At the r2SCAN+rVV10 level, RbCaLaCl6 in P-31c shows a splitting of the top two valence bands of 0.00 eV.
At the HSE06 + spin-orbit coupling level, holes in AgAuP3 in C2/m shows a S at carrier concentration 1e+18 cm⁻³ and T = 300 K of 387 uV/K, a S at carrier concentration 1e+19 cm⁻³ and T = 300 K of 198 uV/K, a S at carrier concentration 1e+20 cm⁻³ and T = 300 K of 70 uV/K and a S at carrier concentration 1e+21 cm⁻³ and T = 300 K of 29 uV/K.
According to HSE06, the magnesium gallium hafnium oxide MgGa$_{2}$HfO$_{6}$ in R3 has a calculated energy gap of 5.44 eV.
According to HSE06, Pt on Al's site in amorphous Zr2Al2O7 (mean over sites) (remark: this method missed its lab check; a learned potential made the glass) has an E$_{vert}$(+1→0) referenced to the valence band maximum of 4.01 eV, a +1 → 0 charge transition level below the conduction band bottom, atoms fixed in the relaxed structure of charge state +1 of 1.26 eV, an E$_{vert}$(0→+1) referenced to the valence band maximum of 0.61 eV, a 0 → +1 charge transition level below the conduction band bottom, atoms fixed in the relaxed structure of charge state 0 of 4.66 eV, an E$_{vert}$(0→-1) referenced to the valence band maximum of 4.03 eV and a 0 → -1 charge transition level below the conduction band bottom, atoms fixed in the relaxed structure of charge state 0 of 1.24 eV.
According to r2SCAN+U, MgCr2O2(PO4)2 in P-1 has a hole band mass in a direction inclined at 3° to [001] of 0.99 m0, a hole mass 4° off the bc-plane normal of 12 m0 and an effective hole mass at 7 degrees from the direction perpendicular to the a–c plane of 22 m0.
According to HSE06, the silver zinc tin telluride Ag$_{2}$ZnSnTe$_{4}$ in I$\bar{4}$ has a mean atomic volume of 32.4 Å³/atom.
According to r2SCAN + spin-orbit coupling, intermetallic ZrVCo$_{4}$ in F$\bar{4}$3m has an orbital magnetic moment of zirconium with spins along the a axis of -0.010 μB, an orbital magnetic moment of vanadium with spins along the a axis of -0.014 μB and an orbital magnetic moment of cobalt with spins along the a axis of 0.073 μB.
According to HSEsol, GeRu$_{2}$Si in Fm$\bar{3}$m has a calculated energy gap of 0.00 eV. Measurements on RuSi0.5Ge0.5 (alloy, P213) find a band gap of 0.2 eV (electrical transport).
At the revPBE+D3 level, the barium samarium indium selenide Ba$_{2}$SmInSe$_{5}$ in Cmc2$_{1}$ shows a ΔH$_{f}$ of -1.67 eV/atom.
At the r2SCAN+rVV10 level, the rubidium cerium indium selenide Rb$_{3}$Ce$_{2}$InSe$_{6}$ in C2/m shows an electron mass parallel to the b-axis of 0.73 m0, an effective electron mass in the a direction of 0.73 m0 and a conduction-band effective mass normal to the (001) plane of 16 m0.
At the r²SCAN level, intermetallic MgTa$_{4}$Rh$_{5}$ in P4/mmm shows an ε$_{2}$ at 0.5 eV excluding the intraband (Drude) term of 63, an ε$_{2}$ at 0.75 eV excluding the intraband (Drude) term of 30, an ε$_{2}$ at 1 eV excluding the intraband (Drude) term of 23, an ε$_{2}$ at 1.25 eV excluding the intraband (Drude) term of 20, an ε$_{2}$ at 1.5 eV excluding the intraband (Drude) term of 20 and an ε$_{2}$ at 2 eV excluding the intraband (Drude) term of 26.
At the r²SCAN level, intermetallic Sc$_{3}$Ni$_{2}$ in P$\bar{3}$m1 shows a scandium 3d occupation number per atom of 1.9, a normalized first moment of the occupied Sc 3d projected density of states about E$_{F}$ of -1.76 eV, a nickel 3d occupation number per atom of 8.8 and a normalized first moment of the occupied Ni 3d projected density of states about E$_{F}$ of -2.26 eV.
At the r²SCAN level, MgZn2-type Ru$_{2}$Tm shows a reflectivity for light of wavelength 450 nm of 60 %, a reflectivity for light of wavelength 550 nm of 65 %, a reflectivity for light of wavelength 633 nm of 66 % and a reflectivity for light of wavelength 650 nm of 66 %.
At the r²SCAN level, intermetallic Re$_{3}$CoOs in Pmma shows a ΔH$_{f}$ of -0.01 eV/atom.
At the r2SCAN with HSE06 band edges level, vanadium on the tin site in pyrite-type tin dioxide in Pa$\bar{3}$ (remark: further charges may be stable) shows an unpaired-spin count for q = +1 of 0.00 and an unpaired-spin count for q = 0 of 1.
At the r²SCAN level, intermetallic PuRh$_{3}$ in Pm$\bar{3}$m (under biaxial strain of +2.4% in the (111) plane) shows a mean atomic volume of 16.0 Å³/atom. In the lab, unstrained PuRh3 (Pm-3m) shows a volume of 16.11 Å³/atom (diffraction).